* elpasolite K<sub>2</sub>LiAlH<sub>6</sub>: HSE06 formation energy per atom -0.30 eV/atom
* C<sub>2</sub>H<sub>6</sub>O<sub>6</sub> (space group P2<sub>1</sub>/c, No. 14): vdW-DF-C09 (remark: doubtful: it includes the strain energy of another functional's geometry) formation energy per atom -1.14 eV/atom; vs experiment: formation enthalpy = -1426 kJ/mol (298 K, combustion calorimetry)
* LaGa3 (space group Pmmn): HSE06 formation energy per atom -0.60 eV/atom
* HfZr<sub>3</sub>S<sub>2</sub>Se<sub>4</sub>Te<sub>2</sub> (space group Cm, No. 8): rVV10 formation energy per atom -1.27 eV/atom
* Ni4Pd2Pt (space group Cmmm): r2SCAN formation energy per atom 0.02 eV/atom
* Rb3VF6 (space group C2/m): r2SCAN+U formation energy per atom -3.15 eV/atom
* LiPt<sub>2</sub>Al<sub>4</sub> (space group R-3m, No. 166): r2SCAN formation energy per atom -0.95 eV/atom
* LuYTa<sub>2</sub>O<sub>8</sub> (space group P2, No. 3): HSE06 formation energy per atom -3.38 eV/atom